Computed values

formula; space group; system; functional; volume [Å^3/atom]; observed
CrVO4-type InPO4; -; -; r2SCAN+rVV10; 12.0; volume 11.75 Å³/atom (diffraction)
SnGe5C2; R3m; -; r2SCAN; 18.7; -
tetragonal Ti6MoRu intermetallic; #139; -; r2SCAN; 16.3; -
rhombohedral ordered Mg0.4Cd0.6Se0.2Te0.8; #160; biaxially strained by +2.4% in the (10-10) plane; r2SCAN+rVV10; 33.5; -
cubic rubidium calcium zinc fluoride Rb2CaZnF6; #225; -; r2SCAN; 15.6; -
trigonal scandium titanium nitride Sc2TiN3; #164; -; r2SCAN; 10.6; -
monoclinic nickel cobalt telluride Ni2CoTe3; #11; -; r2SCAN+rVV10; 20.8; -
CdSb; Pbca; -; vdW-DF2; 34.3; volume 28.46 Å³/atom (diffraction)